{"formula": "K2MgRh2O6", "sg": "R-3", "xc": "r²SCAN", "total magnetic moment per atom [μB/atom]": 0.18}
{"formula": "rock-salt InN", "sg": "Fm-3m", "case": "-1.5% uniaxial strain along [110]", "xc": "PBEsol+D3", "remark": "doubtful: the gap is so narrow that the bands may be crossed or inverted", "calculated band gap Eg [eV]": 0.13, "experimental value": "unstrained InN (P63mc): band gap 0.72 eV"}
{"formula": "HfZr3Bi4", "sg": "Pmmn", "xc": "r2SCAN+rVV10", "avg. Bader vol. (Hf) [Å³]": 18.7, "avg. Bader vol. (Zr) [Å³]": 17.9, "avg. Bader vol. (Bi) [Å³]": 32.4}
{"formula": "YBrClI", "sg": "P-1", "case": "+0.5% uniaxial strain along [010]", "xc": "HSE06+D3(BJ)", "calculated lowest direct band-gap energy E_dir [eV]": 3.633}
{"formula": "Au2Cd3", "sg": "P-3m1", "xc": "GGA-PBEsol", "wavenumber of the lowest-lying optical phonon at the Brillouin zone centre (negative if imaginary) [1/cm]": 60.03}
{"formula": "PbHf0.25Zr0.75O3", "sg": "Pbam", "case": "random substitutional alloy", "xc": "r²SCAN", "average Zr–O bond length [Å]": 2.11, "average Hf–O bond length [Å]": 2.10}
{"formula": "BaAg2GeSe3S", "sg": "Cm", "case": "-0.75% biaxial strain in the (010) plane", "xc": "r²SCAN", "maximum distance from Ag to its first-shell neighbors [Å]": 2.749, "relative change in the (010) interplanar spacing [%]": 0.620}
{"formula": "(1 1 0) TiPdZn2 surface", "sg": "F-43m", "case": "6.5 Å film", "xc": "HSE06", "density of states within about 0.2 eV of the Fermi energy [states/eV per atom]": 0.524}
{"formula": "ZrF4", "sg": "Ccce", "xc": "r2SCAN+rVV10", "4d orbital population per Zr atom (occupied states)": 1.4, "Zr 4d-band center vs. VBM (occupied states) [eV]": -3.00, "2p orbital population per F atom (occupied states)": 5.5, "F 2p-band center vs. VBM (occupied states) [eV]": -1.63}
{"formula": "Ba3Au4Zn2", "sg": "C2/m", "xc": "r²SCAN", "imaginary part of the interband dielectric function at 0.5 eV": 42, "imaginary part of the interband dielectric function at 0.75 eV": 19, "imaginary part of the interband dielectric function at 1 eV": 20, "imaginary part of the interband dielectric function at 1.25 eV": 19, "imaginary part of the interband dielectric function at 1.5 eV": 16, "imaginary part of the interband dielectric function at 2 eV": 11}
{"formula": "Cd3HgTe4", "sg": "R3m", "xc": "HSE12", "calculated lowest direct band-gap energy E_dir [eV]": 1.188, "experimental value": "Cd0.75Hg0.25Te (alloy, F-43m): optical gap 1.15 eV (film, electrodeposited as x = 0.72, annealed at 300 C with Hg loss, optical absorption)"}
{"formula": "NaCuPd2F8", "sg": "P-1", "xc": "r²SCAN", "mean atomic volume [Å³/atom]": 13.0}
{"formula": "HfFe4Ge6", "sg": "I-42m", "case": "(100) surface, 9.1 Å film", "xc": "r²SCAN", "remark": "doubtful", "avg. NN distance rNN [Å]": 2.359, "separation of the film's two opposite outermost atomic planes [Å]": 8.292, "shortest nearest-neighbor distance [Å]": 2.265}
{"formula": "MgAl2TiO6", "sg": "R3", "case": "silicon-for-aluminum substitution, site 3a at 0 0 0.21", "xc": "r2SCAN with HSE06 band edges", "photoluminescence linewidth at 300 K for recombination of a valence-band hole with the defect in charge state 0 [eV]": 0.48}
{"formula": "Tb3ONSe2", "sg": "C2/m", "case": "magnesium-for-terbium substitution, site 4i at 0.19 0 0.68", "xc": "r2SCAN with HSE06 band edges", "remark": "further charges may be stable", "emission FWHM at 300 K for electron capture in charge state 0 [eV]": 0.42}
{"formula": "MgZnS2", "sg": "I-42d", "case": "at 300 K", "xc": "r²SCAN", "intragrain lattice thermal conductivity along a for a grain size of 100 nm [W/(m K)]": 6.0, "lattice contribution to the thermal conductivity along b within one grain of size 100 nm [W/(m K)]": 6.0, "intragranular κ_lat along the c axis (grain size 100 nm) [W/(m K)]": 6.2}
{"formula": "Ti6Al3C2N", "sg": "P6322", "case": "-1.5% biaxial strain in the (0001) plane", "xc": "r²SCAN", "relative change in the (0001) interplanar spacing [%]": 0.889}
{"formula": "CuPtWO6", "sg": "Pc", "xc": "r2SCAN+U", "electric field gradient Vzz at Cu [×10²¹ V/m²]": 22.6, "Cu-site field-gradient asymmetry parameter": 0.48, "abs(CQ) for Cu [MHz]": 120, "highest pure quadrupole resonance frequency of copper [MHz]": 62.3, "electric field gradient Vzz at W [×10²¹ V/m²]": -10.5, "W-site field-gradient asymmetry parameter": 0.90}
{"formula": "CoNi9Ga2", "sg": "P4/mmm", "xc": "r²SCAN", "colour parameter L*": 86, "CIE a*": -1, "b* value": 3, "C*": 3}
{"formula": "RbCu2I3", "sg": "Pnma", "xc": "r2SCAN+rVV10", "mh* along a [m_e]": 6.4, "m*h,b [m_e]": 7.6, "c-axis hole mass mh,c [m_e]": 9.6}
{"formula": "LaPtCu4", "sg": "F-43m", "case": "neutral missing copper atom, 24-atom cell, from the pure elements", "xc": "PET-OMat-S (machine-learned potential)", "energy of formation [eV]": 0.59}
{"formula": "MgGaF5", "sg": "C2/c", "xc": "G0W0@r2SCAN, before the exciton", "calculated fundamental gap from G0W0 without electron–hole interaction [eV]": 10.90}
{"formula": "FeOTe", "sg": "Cmmm", "xc": "r²SCAN", "average on-site plus induced spin moment μs per Fe [μ_B]": 4.16}
{"formula": "Mg3ZnSe4", "sg": "P-43m", "xc": "r2SCAN+rVV10 shifted to the HSE06 gap", "E_onset (direct absorption, α = 10/μm) [eV]": 4.28, "direct-transition absorption coefficient α(589 nm) [per μm]": 0.00, "maximum theoretical PV efficiency for a 0.5-micrometer-thick absorber (direct absorption only) [%]": 2.3}